At the LDA level, Fe3Si in Fm-3m shows a μ_spin(Fe) of 2.32 Bohr magnetons. Measurements on it find an ordered moment of 1.2 μB (for Fe).
According to r²SCANh, XA-type Fe2CoSi has a μ_spin(Fe) of 2.96 Bohr magnetons and a μ_spin(Co) of 1.42 Bohr magnetons.
At the r²SCAN level, CuAl2-type diiron boride shows a μ_spin(Fe) of 2.46 Bohr magnetons. In the lab, Fe2B (I4/mcm) shows an ordered moment of 1.9 μB (tetragonal CuAl2-type, for Fe).
At the GGA-PBEsol level, L12 FeNi3 in Pm-3m shows a μ_spin(Fe) of 2.84 Bohr magnetons and a μ_spin(Ni) of 0.68 Bohr magnetons. Experimentally, it has an ordered moment of 2.75 μB (for Fe, neutron diffraction) and an ordered moment of 0.62 μB (Cu3Au type (L1_2), for Ni, 298 K, neutron diffraction and magnetization).
At the rVV10 level, olivine lithium iron phosphate shows a μ_spin(Fe) of 3.28 Bohr magnetons. As measured, it has an ordered moment of 4.09 μB (olivine, orthorhombic, for Fe, quoted from earlier work).
According to revPBE, filled skutterudite LaFe4Sb12 has a μ_spin(Fe) of 0.36 Bohr magnetons.